First-principles data

crystal & space group & case & theory & remark & result & lab value \\
\hline
orthorhombic Ti$_{2}$PdAl & #65 & - & r2SCAN & - & formation enthalpy -0.50 eV atom⁻¹ & - \\
tetragonal InPS$_{4}$(100) on hexagonal AlN(10$\bar{1}$0) & - & - & r2SCAN+rVV10 & - & ideal work of separation 0.752 J/m2; shortest film–substrate distance 1.74 Å; dipole-induced potential shift at the interface 1.12 eV & - \\
InAl7N8 & Cm & interstitial Al & r2SCAN with HSE06 band edges & - & ε(0/1+) − E$_{v}$ 4.47 eV; E$_{c}$ − ε(0/1+) 0.06 eV & - \\
rhombohedral YOF & - & at 600 K & r2SCAN & - & median free path of the heat carriers 8.3 nm; median speed of heat-carrying phonons 3.5 km s⁻¹; median heat-carrier lifetime 2.3 ps & - \\
orthorhombic Pd$_{8}$In$_{2}$Sn & #71 & - & r2SCAN & - & interband ε$_{2}$ averaged over 800–2500 nm 27 & - \\
cubic CdO & #225 & magnesium substitutional on cadmium, in the growth that favours it most & r2SCAN with HSE06 band edges & - & defect formation energy at the valence band maximum (q = +2) 0.88 eV & - \\
cubic La$_{6}$Al$_{2}$ON & #225 & - & r2SCAN+rVV10 & - & rigidity modulus 44.5 GPa; modulus of elasticity in tension 111 GPa; Poisson ratio 0.24; density 5.92 g/cm^3; B 71.4 GPa; A^U 0.06 & - \\
cubic BP(100)/orthorhombic Ba$_{2}$ZnBi$_{2}$(010) stack & - & - & r2SCAN+rVV10 with HSE06 band edges & - & band offset VBM(BP) − VBM(Ba$_{2}$ZnBi$_{2}$) -1.06 eV; band offset CBM(BP) − CBM(Ba$_{2}$ZnBi$_{2}$) 0.86 eV & - \\
monoclinic Cu$_{2}$ZnSiSeS$_{3}$ & #8 & - & r2SCAN & - & C11 146 GPa; C12 43.1 GPa; C13 67.7 GPa; C22 137 GPa; C23 68.6 GPa; C33 113 GPa & - \\
rutile TiO$_{2}$ & - & fluorine substitutional on oxygen & r2SCAN with HSE06 band edges & further charges may be stable & number of unpaired electrons in the +1 charge state 0.00; number of unpaired electrons in the 0 charge state 1 & - \\
orthorhombic Ge$_{5}$Si$_{4}$C & #44 & -1.5% biaxial strain in the (001) plane & r2SCAN & - & a 3.701 Å; unit-cell edge length b 3.745 Å; unit cell dimension c 27.14 Å; density 4.303 g/cm^3; average nearest-neighbor distance ⟨d$_{NN}$⟩ 2.273 Å; distance from germanium to the closest atom in its first coordination shell 2.166 Å & - \\
La$_{2}$O$_{3}$(0001) covered by Pt(001) & - & - & r2SCAN+rVV10 & this method failed a lab check: a work of adhesion's change between two substrates & ideal work of separation 1.41 J/m2; W$_{ad}$ (capped at 2γ_metal) 1.41 J/m2; Young's contact angle 116 deg & - \\
K3CeBi3S8 (potassium cerium bismuth sulfide) & R-3m & - & r2SCAN+rVV10 & - & centre of gravity of the occupied Bi 6s states with respect to the top of the valence band -9.40 eV; 6p-projected electron count per Bi site in the occupied bands 2.1; 3p-projected electron count per S site in the occupied bands 4.8; centre of gravity of the occupied S 3p states with respect to the top of the valence band -1.57 eV & - \\
CuGaSe2 & P-4m2 & - & r2SCAN & - & formation enthalpy -0.56 eV atom⁻¹ & CuGaSe2 (I-42d): formation enthalpy -316.6 kJ/mol, or -0.8203 eV/atom \\
monoclinic Ag$_{2}$HgSiSe$_{3}$S & #8 & valence-band holes & HSE06+SOC & - & thermoelectric power at 900 K and a carrier density of 1e+18 cm⁻³ 700 uV/K; thermoelectric power at 900 K and a carrier density of 1e+19 cm⁻³ 507 uV/K; thermoelectric power at 900 K and a carrier density of 1e+20 cm⁻³ 314 uV/K; thermoelectric power at 900 K and a carrier density of 1e+21 cm⁻³ 145 uV/K & - \\
rhombohedral ordered AlAs$_{0.2}$Sb$_{0.8}$ & #160 & - & PBEsol & - & formation enthalpy -0.15 eV atom⁻¹ & - \\
orthorhombic NbPdPt & #63 & - & r2SCAN & - & perceptual lightness L* 78; a* coordinate in CIELAB color space -1; b* (CIELAB color) 1; C* (CIELAB color) 1 & - \\
SiGe (62.5% Ge)/Ge heterojunction grown on Ge(110) & - & - & HSE06+SOC & - & band offset CBM(Ge) − CBM(Si$_{0.375}$Ge$_{0.625}$) 0.056 eV; band offset VBM(Si$_{0.375}$Ge$_{0.625}$) − VBM(Ge) -0.243 eV; calculated energy gap of Si$_{0.375}$Ge$_{0.625}$ 0.903 eV; calculated energy gap of Ge 0.716 eV & - \\
MnNi3Ga & C2/c & - & r2SCAN & - & PDOS(E$_{F}$) of manganese 3d orbitals per eV per atom of Mn 0.37; PDOS(E$_{F}$) of nickel 3d orbitals per eV per atom of Ni 0.55; PDOS(E$_{F}$) of gallium 4s orbitals per eV per atom of Ga 0.046; PDOS(E$_{F}$) of gallium 4p orbitals per eV per atom of Ga 0.27 & - \\
monoclinic InAl$_{2}$Sb$_{3}$ & #9 & - & r2SCAN+SOC & The undoped crystal's own electrons and holes change the coefficient by 10 μV/K or more up to 10¹⁸ per cm³ at 900 K, and the second set's often at heavier doping and lower temperature too. Those values hang on the gap, and on giving electrons and holes the same relaxation time. r2SCAN usually makes a gap too narrow. HSE06 gives these bands a gap of 1.39 eV & ratio of electrical conductivity to relaxation time along the highest-conductivity axis at 600 K without doping 0.00015 ×10¹⁸ per Ω m s; ratio of electrical conductivity to relaxation time along the highest-conductivity axis at 900 K without doping 0.012 ×10¹⁸ per Ω m s; undoped electrical conductivity over relaxation time along the second principal axis at 600 K 0.00013 ×10¹⁸ per Ω m s; undoped electrical conductivity over relaxation time along the second principal axis at 900 K 0.010 ×10¹⁸ per Ω m s; lowest principal conductivity over scattering time at 600 K without doping 0.00012 ×10¹⁸ per Ω m s; lowest principal conductivity over scattering time at 900 K without doping 0.0094 ×10¹⁸ per Ω m s & - \\
trigonal BeF$_{2}$(10$\bar{1}$0) on olivine-type Ca$_{2}$GeO$_{4}$(100) & - & - & r2SCAN+rVV10 & - & shortest film–substrate distance 1.57 Å; dipole-induced potential shift at the interface 3.46 eV & - \\
Cd2ScPd3 & P4/mmm & - & PET-OMat-S (machine-learned potential) & - & G$_{H}$ 28.35 GPa; isotropic Young's modulus in the Voigt–Reuss–Hill (VRH) scheme 78.20 GPa; elastic constant C$_{11}$ 124.3 GPa; elastic constant C$_{12}$ 114.4 GPa; elastic constant C$_{13}$ 85.66 GPa; elastic constant C$_{33}$ 149.9 GPa & - \\
rhombohedral FrRb$_{2}$Au$_{3}$Sb$_{2}$ & #166 & - & r2SCAN+rVV10 & - & mean on-site force constant Φ$_{ii}$ of Fr 20 N/m; mean on-site force constant Φ$_{ii}$ of Rb 29 N/m; mean on-site force constant Φ$_{ii}$ of Au 72 N/m; mean on-site force constant Φ$_{ii}$ of Sb 121 N/m & - \\
cubic BeHg$_{3}$S$_{4}$ & #215 & - & optB86b-vdW & - & formation enthalpy -0.41 eV atom⁻¹ & - \\
rhombohedral ordered GeTe$_{0.875}$Se$_{0.125}$ & #160 & - & HSE06+SOC & - & Seebeck coefficient S of the undoped material at 300 K 113 uV/K; Seebeck coefficient S of the undoped material at 600 K 141 uV/K; Seebeck coefficient S of the undoped material at 900 K 115 uV/K & - \\
tetragonal PbVO$_{3}$ & - & - & r2SCAN+U & - & formation enthalpy -2.06 eV atom⁻¹ & - \\
tetragonal EuAg$_{2}$InS$_{4}$ & #121 & - & r2SCAN & - & net magnetization 0.83 μB per atom & - \\
orthorhombic CsBiUO$_{6}$ & #74 & - & r2SCAN & - & distance to the convex hull 18 meV/atom; cohesive energy 5.04 eV atom⁻¹; density 6.66 g/cm^3; formation energy with SOC -2.184 eV atom⁻¹ & - \\
monoclinic Sr$_{2}$Mg$_{2}$Ga & #15 & - & r2SCAN & - & absorptive part of the interband relative permittivity at 0.5 eV 48; absorptive part of the interband relative permittivity at 0.75 eV 40; absorptive part of the interband relative permittivity at 1 eV 36; absorptive part of the interband relative permittivity at 1.25 eV 35; absorptive part of the interband relative permittivity at 1.5 eV 28; absorptive part of the interband relative permittivity at 2 eV 15 & - \\
rhombohedral ordered Zn$_{0.4}$Cd$_{0.6}$S$_{0.6}$Te$_{0.4}$ & #160 & - & PET-OMat-S (machine-learned potential) & - & formation enthalpy -0.54 eV atom⁻¹ & - \\
RbCaF3 & P4/mbm & - & HSE06 & - & average volume per atom 17.9 Å³ per atom & RbCaF3 (Pm-3m): volume 17.56 Å³/atom (diffraction) \\
monoclinic Ag$_{4}$ZnGa$_{5}$ & #12 & - & r2SCAN & - & C44 37.9 GPa; C55 20.1 GPa; C66 33.5 GPa; C15 -1.4 GPa; C25 -1.3 GPa; C35 1.5 GPa & - \\